Calculated properties

Within DFT-r2SCAN, Ti2IrPt (space group Cmmm) is found to have a volume of 15.1 Å³/atom.
Within DFT-r2SCAN, RaRu2As2 (space group I4/mmm) is found to have a volume of 22.3 Å³/atom.
Within SG4, SrZn$_2$Ge$_2$ (space group No. 164) is found to have a volume of 22.1 Å³/atom.
K2LiCu2Cl6 (space group C2/m) was studied in r2SCAN+U+rVV10, where its volume equals 24.1 Å³/atom.
Within DFT-r2SCAN, Li$_2$AuCuTe$_2$ (space group No. 187) is found to have a volume of 22.4 Å³/atom.
Within r2SCAN+rVV10, ordered RhAl$_{0.5}$In$_{0.5}$ (space group No. 225) ((1,1) superlattice) is found to have a volume of 14.9 Å³/atom.
Y$_3$N$_2$ (space group No. 164) was studied in DFT-HSE06, where its volume equals 18.3 Å³/atom.
Within vdW-DF-C09, HfZrO4 (space group I-4m2) (-0.75% biaxial strain in the (001) plane) is found to have a volume of 14.0 Å³/atom.
RbLiTiSe$_3$ (space group No. 15) was studied in r2SCAN+rVV10, where its volume equals 25.8 Å³/atom.
Within DFT-r2SCAN, CePd7Au4 (space group #2) is found to have a volume of 16.7 Å³/atom.
Within DFT-r2SCAN, CdGaSbTe (space group No. 31) is found to have a volume of 31.8 Å³/atom.
Within DFT-r2SCAN, ScIn$_2$ (space group No. 65) is found to have a volume of 22.6 Å³/atom.
InAl3As3Bi (space group P3m1) was studied in DFT (LDA), where its volume equals 26.0 Å³/atom.
Within DFT-r2SCAN, PtZn$_5$ (space group No. 65) is found to have a volume of 14.0 Å³/atom.
4Hb-TaS$_2$ (space group No. 194) (under biaxial strain of +0.5% in the (0001) plane) was studied in r2SCAN+D3(BJ), where its volume equals 19.3 Å³/atom. In the lab, unstrained TaS2 (Fmm2) shows a volume of 35.06 Å³/atom (diffraction).
Co$_3$Al (space group No. 225) was studied in DFT (LDA), where its volume equals 10.6 Å³/atom.